Calculated properties

Rb2PuO2Br4 [No. 12] by HSE06 => calculated band gap 2.12 eV
TiPt2S2Se4 [P3m1] by r2SCAN+D3(BJ) => calculated band gap 0.00 eV
C2ClNO [No. 2], at 1 GPa by r2SCAN+D3(BJ) => calculated band gap 3.39 eV
La3GeI3 [I4132] by r2SCAN+rVV10 => calculated band gap 0.00 eV
zinc-blende MgSe [F-43m], +2.25% biaxial strain in the (111) plane, other dimensions held by M11-L => calculated band gap 3.18 eV; vs lab value: unstrained MgSe (zinc blende, F-43m): band gap 4.05 eV (300 K)
LaMn3Rh4O12 [No. 204] by HSE06 => calculated band gap 2.35 eV
ordered La3SbTe0.5S1.5 [No. 12] by HSE06 => calculated band gap 0.00 eV
ordered Mg0.5Cd0.5Se [No. 115] by HSE06 => calculated band gap 2.49 eV
Hf3Pt5 [Pbam] by HSE06 => calculated band gap 0.00 eV
Ca3InSb2N [Immm] by HSE06 => calculated band gap 0.00 eV
Bi2Se3 [No. 12] by HSE06 => calculated band gap 1.36 eV; vs lab value: Bi2Se3 (tetradymite, R-3m): band gap 0.27 eV (298 K)
C13H19NO4 [No. 4] by HSE06 => calculated band gap 4.85 eV
Sr4Cu3Mn2O4S4 [No. 72] by HSE06 => calculated band gap 0.00 eV
C16H15BrN2O2 [No. 4] by r2SCAN+rVV10 => calculated band gap 2.40 eV
ordered Cs0.5K0.5NaTe [No. 119] by DD-RSH-CAM => calculated band gap 3.36 eV
Sr3GeN3 [No. 148] by HSE06 => calculated band gap 0.81 eV
K2NaUCl6 [No. 14] by HSE06 => calculated band gap 3.26 eV
CdCoF5 [No. 71], +2.4% shear strain between [010] and [001] by PBEsol+DMFT => calculated band gap 4.00 eV
Ga1.875As0.125O3 [C2/m], random alloy by HSE06 => calculated band gap 2.73 eV
In3GaP4 [I-42m] by HSE06 => calculated band gap 1.62 eV; vs lab value: In0.75Ga0.25P (P63mc): band gap 1.6 eV (nanostructure, 10 K, photoluminescence assigned to band-to-band emission)
Mn2O3 [No. 148], -2% biaxial strain in the (0001) plane by PBEsol => calculated band gap 0.00 eV; vs lab value: unstrained Mn2O3 (ζ, perovskite, P-1): band gap 0.45 eV (direct)
Na3BiS4 [No. 121], on the lattice of Ag3BiS4 by HSE06 => calculated band gap 2.57 eV
Li2EuGeSe4 [No. 121] by HSE06 => calculated band gap 1.80 eV
YAgSe2 [No. 12], -0.5% biaxial strain in the (010) plane by HSE06 => calculated band gap 2.60 eV
ordered MoSe0.5S1.5 [No. 156] by GW (G₀W₀@r2SCAN) => calculated band gap 1.11 eV; vs lab value: MoSe0.5S1.5 (alloy, P63/mmc): optical gap 1.79 eV (1 layer, photoluminescence)
SrGe4Se2S3 [Immm] by HISS => calculated band gap 1.18 eV
Ag2Bi2NpS6 [No. 12] by HSE06 => calculated band gap 1.54 eV
Ga4As2O9 [No. 10] by DD-RSH-CAM with spin-orbit coupling => calculated band gap 5.49 eV
FePd4Ni4 [C2/m] by HSE06 => calculated band gap 0.00 eV
AlRhF6 [No. 148] by HSE06 => calculated band gap 4.38 eV
Al3PAsSb [Cm], at 0.5 GPa by mBJ => calculated band gap 1.48 eV
B1 MgTe by DD-RSH-CAM with spin-orbit coupling => calculated band gap 0.97 eV; vs lab value: MgTe (phase not stated): band gap 3.49 eV